LDA gives MgLi2SiTe4 (I-42m) a volume of 28.6 Å³/atom. PBEsol predicts that rhombohedral bismuth telluride has a volume of 33.6 Å³/atom. When Bi2Te3 (R-3m) is measured, the volume is 33.95 Å³/atom (diffraction). r²SCAN+rVV10 gives SbBrO2F6 (P2/c, no. 13) a volume of 14.5 Å³/atom. In the lab, it shows a volume of 15.33 Å³/atom (100 K, diffraction). r²SCAN+rVV10 predicts that Ta2WVTe8 (P3m1, no. 156) (+1.6% biaxial strain in the (0001) plane) has a volume of 27.4 Å³/atom. r²SCAN+rVV10 predicts that KCuHgBr4 (P21/m, no. 11) has a volume of 28.4 Å³/atom. PET-OMat-S (machine-learned potential) predicts that ScPt6Cu (P4/mmm, no. 123) has a volume of 15.4 Å³/atom. PBEsol predicts that CaIr4B4 (P42/n) has a volume of 12.6 Å³/atom. r2SCAN gives La3Ru2Ga9 (Immm, no. 71) a volume of 19.2 Å³/atom. r²SCAN+rVV10 gives C13H8F2O (C2/c) a volume of 9.9 Å³/atom. Measurements on it find a volume of 10.87 Å³/atom (295 K, diffraction). r2SCAN gives Sr8NiMn2N8 (C2/m, no. 12) a volume of 18.8 Å³/atom. r2SCAN predicts that TiMn7Ni8Sb8 (F-43m, no. 216) has a volume of 17.1 Å³/atom. optB88-vdW gives Ta6NiPt3 (Amm2) a volume of 16.8 Å³/atom. r²SCAN+rVV10 gives bismuth scandate (R3c, no. 161) a volume of 13.6 Å³/atom. Measurements on BiScO3 (C2) find a volume of 13.73 Å³/atom (diffraction). HSE06 gives lanthanum borate (R3m, no. 160) a volume of 12.3 Å³/atom. As measured, LaBO3 (Pnma) has a volume of 12.52 Å³/atom (diffraction). r2SCAN predicts that BaIn2Al2 (P4/nmm, no. 129) has a volume of 26.7 Å³/atom. r2SCAN predicts that Ti4BBi2 (I4/m) has a volume of 18.5 Å³/atom.